First-principles data

crystal	space group	system	experiment	theory	remark	result
Cr5N6	P63/mcm	interstitial S	-	DFT-r2SCAN	may include the filling of a band	interstitial sulfur binding energy -5.01 eV
CuAu-ordered copper gallium disulfide	P-4m2, no. 115	-	-	WC	-	c<sub>13</sub> 73.80 GPa; c<sub>33</sub> 118.2 GPa; c<sub>44</sub> 48.34 GPa; Poisson's ratio from the Hill-averaged bulk and shear moduli 0.324; isotropic aggregate V<sub>P</sub> 5.539 km/s; transverse acoustic velocity v<sub>T</sub> in polycrystalline form 2.828 km/s
La3Y	Cmmm	-	-	DFT-r2SCAN	-	Bader partial charge averaged over La sites -0.02 e; Bader partial charge averaged over Y sites 0.06 e
TiCrGeC	P-3m1	-	-	DFT-r2SCAN	-	molecular-field ordering temperature 1100 K; energy width of the spin-wave spectrum 400 meV
CdZnTe<sub>2</sub> (001) [zincblende (100)]/BaCeO<sub>3</sub> (010) heterojunction	-	-	-	r²SCAN+rVV10 with HSE06 band edges	-	valence-band offset (CdZnTe<sub>2</sub> minus BaCeO<sub>3</sub>) 1.69 eV; conduction-band offset (CdZnTe<sub>2</sub> minus BaCeO<sub>3</sub>) -0.682 eV
SrAg4Cd	P-6m2	-	-	G₀W₀@r²SCAN	-	G0W0 quasiparticle lifetime of electrons 2 eV above the Fermi level 5.65 fs; electron IMFP at 2 eV (G0W0) 3.7 nm; electron IMFP at 5 eV (G0W0) 1.1 nm; hot-hole lifetime at 2 eV (G0W0) 5.2 fs; hole λ<sub>inel</sub> (2 eV, G₀W₀) 5.0 nm
CaMgLaAg intermetallic	P4mm, no. 99	-	-	mBEEF	-	density of states N(E) averaged over approximately E<sub>F</sub> ± 0.2 eV 0.781 states/eV per atom; mean Fermi speed 3.501 10⁵ m/s
SnHfInO<sub>x</sub> glass (Sn:Hf:In = 66:18:16)	-	-	-	r²SCAN+rVV10	a learned potential made the glass	phonon heat capacity C<sub>v</sub>(500 K) in the harmonic approximation 0.408 J/g·K; phonon heat capacity C<sub>v</sub>(600 K) in the harmonic approximation 0.422 J/g·K
europium nickel silicide EuNi<sub>9</sub>Si<sub>2</sub>	I4<sub>1</sub>/amd, no. 141	-	-	DFT-r2SCAN	-	Eu 5d projected DOS at the Fermi level (states/eV per Eu atom) 0.25; Eu 4f projected DOS at the Fermi level (states/eV per Eu atom) 3.48; Ni 3d projected DOS at the Fermi level (states/eV per Ni atom) 0.88; Si 3p projected DOS at the Fermi level (states/eV per Si atom) 0.18
β-Ga<sub>0.75</sub>Al<sub>1.25</sub>O<sub>3</sub>/β-Ga<sub>2</sub>O<sub>3</sub> interface, pseudomorphic on β-AlGaO<sub>3</sub>(010)	-	-	-	a dielectric-dependent hybrid + spin-orbit coupling	this method failed a lab check: barrier for holes	valence-band offset (β-Ga0.75Al1.25O3 minus β-Ga2O3) -0.0816 eV
Ba<sub>3</sub>BP<sub>3</sub>O<sub>12</sub>	Ibca, no. 73	-	-	DFT-r2SCAN	-	formation energy from the elements -2.97 eV atom⁻¹
barium neodymium gallium oxide BaNdGaO<sub>4</sub>	P2<sub>1</sub>2<sub>1</sub>2<sub>1</sub>, no. 19	-	volume = 14.85 Å³/atom (diffraction)	r²SCAN+rVV10	-	volume per atom 14.6 Å³/atom
BaTiN2	P4/nmm	-	-	r²SCAN+rVV10	-	modulus of rigidity (G) 50 GPa; Young modulus 131 GPa
cobalt palladium silicide CoPd<sub>11</sub>Si<sub>6</sub>	Amm2, no. 38	-	-	DFT-r2SCAN	-	ρ<sub>calc</sub> 9.24 g cm⁻³; E<sub>compound</sub> − E<sub>competing</sub> phases 41 meV atom⁻¹; cohesive energy E<sub>c</sub> 4.94 eV atom⁻¹; density of states at the Fermi level 0.20 per eV per atom
Ca/AlSb (001)	-	-	-	r²SCAN with HSE06 band edges	this method failed a lab check: a barrier's change between two contacts on one III–V crystal; this method failed a lab check: a barrier's change between two nitrides or other such compounds on Si or Ge	electron injection barrier 0.476 eV; hole injection barrier 1.10 eV
Hg<sub>2</sub>NiPoO<sub>6</sub>	R-3, no. 148	-	-	r²SCAN+U	-	Bader partial charge averaged over Hg sites 1.09 e; Bader partial charge averaged over Ni sites 1.42 e; Bader partial charge averaged over Po sites 2.91 e; Bader partial charge averaged over O sites -1.09 e